DFT (r2SCAN) predicts that Pd6BiSe (#166) has a mean atoms-in-molecules (AIM) basin volume for Pd of 16.1 Å^3, a mean atoms-in-molecules (AIM) basin volume for Bi of 19.1 Å^3 and a mean atoms-in-molecules (AIM) basin volume for Se of 16.9 Å^3.
r²SCAN+rVV10 predicts that Rb3InNp2S6 (#12) has a saturation magnetisation μ_0M_s of 0.28 T.
r²SCAN+rVV10 gives the YbHg(100) (Pm-3m)/TaB(010) (Cmcm) interface a W_sep of 3.12 J/m2, a minimum interfacial distance of 2.79 angstrom and a contact potential of -0.36 eV.
DFT (r2SCAN) gives DyNi4P2 (#136) an elastic tensor component C11 of 265 GPa, an elastic tensor component C12 of 132 GPa, an elastic tensor component C13 of 144 GPa, an elastic tensor component C33 of 292 GPa, an elastic tensor component C44 of 102 GPa and an elastic tensor component C66 of 95.8 GPa.
PET-OMAD-S (machine-learned potential) predicts that HfV3P2 (#107) (+0.75% biaxial strain parallel to (110)) has a volume per atom of 14 Å³ per atom.
As measured, MoTe2 (P63/mmc) has a thermal conductivity of 2.5 W/(m K) (single crystal, along c, 300 K, TDTR). r²SCAN+rVV10 gives MoTe2 (#11) (temperature: 300 K) (remark: metallic, and in good metals electrons carry most of the heat; the lattice part leaves out scattering by electrons, so may be too high) a phononic part of the thermal conductivity of 7.7 W m-1 K-1, a lattice contribution to thermal conductivity in the isotopically pure limit of 7.8 W m-1 K-1, a lattice thermal conductivity at a grain size of 100 nm of 4.5 W m-1 K-1, a phonon thermal diffusivity Dph of 5.1 mm²/s, an isochoric heat capacity Cv of 1.51 MJ/(m³ K) and an anharmonic phonon linewidth as a percentage of phonon frequency (weighted by heat capacity) of 0.99.
DFT (r2SCAN) predicts that Sr2ScPt4Sn3 (#115) has an abs(CQ) for Sc of 15.7 MHz and a highest nuclear quadrupole resonance frequency of scandium of 3.36 MHz.
DFT (r2SCAN) gives Ba2La3Si7 (#189) an abs(CQ) for La of 10.0 MHz and a highest nuclear quadrupole resonance frequency of lanthanum of 2.11 MHz.
When Fe3Sn (P63/mmc) is measured, the net moment is 1.7 μB/atom (at 2 K, by SQUID magnetometry, on a single crystal). hybrid DFT (HSE06) gives Fe3Sn (#194) (uniaxial strain ∥ [1-100]: -0.5%) a total magnetic moment per atom of 2.1 μB/atom.
hybrid DFT (HSE06) gives Ba3CuSb2O9 (#12) a calculated energy band gap of 1.8 eV.
hybrid DFT (HSE06) gives MgCdS2 (114) (#115) (MgCdS2 termination above MgCdS2, from the bulk band edges) a surface IP of 6.8 eV.
r²SCAN+rVV10 with HSE06 band edges predicts that the S_{i} defect in Ba2TiS4 (#62) (optimal growth conditions for forming the defect) has a defect formation energy of the +2 charge state for EF at the valence band edge of -0.46 eV, a defect formation energy of the 0 charge state for EF at the valence band edge of 0.44 eV and a defect formation energy of the -1 charge state for EF at the valence band edge of 3.20 eV.
DFT (r2SCAN) predicts that Pt3Si (C2/m) (-3% biaxial strain in the (100) plane, other dimensions held) has a ⟨dNN⟩ of 2.351 angstrom, a shortest Si nearest-neighbour distance of 2.305 angstrom and a maximum distance from Si to its first-shell neighbors of 2.502 angstrom.
DFT (r2SCAN) predicts that Cs2TiGe3O9 (#176) has a mean on-site force constant Φii of Cs of 42 N/m, a mean on-site force constant Φii of Ti of 319 N/m, a mean on-site force constant Φii of Ge of 577 N/m and a mean on-site force constant Φii of O of 255 N/m.
r²SCAN+rVV10 predicts that GeS monolayer/Cu(100) has an unrelaxed work of separation W_sep of 1.240 J/m2, an interfacial spacing of 2.214 angstrom, a WF of the contact of 4.661 eV and a vacuum-level shift ΔE_vac upon sheet adsorption of -0.380 eV.
r²SCAN+rVV10 with HSE06 band edges gives LaAlO3(11-20) (R-3c)/Cu2GeS3(010) (Cc) a valence band offset ΔEv (positive if lower in Cu2GeS3) of -3.47 eV and a conduction band offset ΔEc (positive if lower in Cu2GeS3) of 0.548 eV.